With r2SCAN, we obtain for Sr₂Pd₄CuGe₃ (space group P-4m2, #115) an energy above hull of 18 meV/atom, a cohesive energy of 4.19 eV/atom, a states at Fermi level of 0.47 per eV per atom, an unenhanced Sommerfeld coefficient of 11.1 mJ/(mol K²) and a density of 7.54 g/cm³.
With r2SCAN+rVV10, we obtain for amorphous B₀.₄C₀.₂₄N₀.₃₆:H (50 at.% H, mass density 1.810 g cm⁻³) (remark: a learned potential made the glass; the glass is under strong stress) a vibrational entropy at 300 K of 0.722 k_B per atom and a zero-point energy of 229 meV/atom.
With r2SCAN, we obtain for Hf₂Au₈Al (space group Immm, #71) an energy above hull of 57 meV/atom, a cohesive energy of 4.37 eV/atom, a states at Fermi level of 0.28 per eV per atom, an unenhanced Sommerfeld coefficient of 7.3 mJ/(mol K²), a density of 16.39 g/cm³ and a formation energy with spin-orbit coupling of -0.423 eV/atom.
With r2SCAN, we obtain for CaTi₄S₈ (space group C2/m, #12) an energy above hull of 6 meV/atom, a cohesive energy of 5.12 eV/atom, a states at Fermi level of 0.48 per eV per atom, an unenhanced Sommerfeld coefficient of 14.7 mJ/(mol K²) and a density of 2.90 g/cm³.
Calculations on ScRuZn₅ (space group P4/mmm, #123) (constrained to the ScRuAl₅ lattice) with PBEsol+DMFT yield an electronic heat capacity coefficient γ of 11.431 mJ/(mol K²).
With r2SCAN+rVV10, we obtain for AgMn₂GeTe₄ (space group I-42m, #121) an isochoric heat capacity (50 K) of 96.8 J/(mol K), an isochoric heat capacity (100 K) of 154.4 J/(mol K), an isochoric heat capacity (200 K) of 185.6 J/(mol K), an isochoric heat capacity (298 K) of 192.8 J/(mol K), an isochoric heat capacity (600 K) of 197.6 J/(mol K) and an isochoric heat capacity (1000 K) of 199.2 J/(mol K).
Calculations on CoPdO₂ delafossite with r2SCAN yield an energy above hull of 0.0 meV/atom, a cohesive energy of 4.70 eV/atom, a states at Fermi level of 0.12 per eV per atom, an unenhanced Sommerfeld coefficient of 1.16 mJ/(mol K²) and a density of 8.01 g/cm³. When it is measured, the Sommerfeld coefficient is 1.28 mJ/(mol K²).
Calculations on Ti₈GaSb₂ (space group C2/m, #12) with r2SCAN yield an energy above hull of 77 meV/atom, a cohesive energy of 4.50 eV/atom, a states at Fermi level of 0.52 per eV per atom, an unenhanced Sommerfeld coefficient of 13.5 mJ/(mol K²), a density of 5.87 g/cm³ and a formation energy with spin-orbit coupling of -0.371 eV/atom.
Calculations on La3Ag11 (space group Immm) with r2SCAN yield an energy above hull of 37 meV/atom, a cohesive energy of 3.31 eV/atom, a states at Fermi level of 0.53 per eV per atom, an unenhanced Sommerfeld coefficient of 17.4 mJ/(mol K²) and a density of 8.59 g/cm³.
With r2SCAN+rVV10, we obtain for amorphous Al44B31Ca17Si8 oxide (remark: a learned potential made the glass) a vibrational entropy at 300 K of 1.74 k_B per atom and a zero-point energy of 100 meV/atom.
Calculations on Sr₄PdPt₂ (space group Cm, #8) with r2SCAN yield an energy above hull of 44 meV/atom, a cohesive energy of 3.94 eV/atom, a states at Fermi level of 0.37 per eV per atom, an unenhanced Sommerfeld coefficient of 6.16 mJ/(mol K²), a density of 6.62 g/cm³ and a formation energy with spin-orbit coupling of -0.666 eV/atom.
With r2SCAN, harmonic, we obtain for NbPt₆Ga (space group P4/mmm, #123) a ratio of the lowest phonon gap's upper edge to its lower (1 if there is no gap) by r2SCAN of 1, a zero-point energy by r2SCAN of 22.5 meV per atom and a vibrational entropy at 298 K by r2SCAN of 324.8 J/(mol K).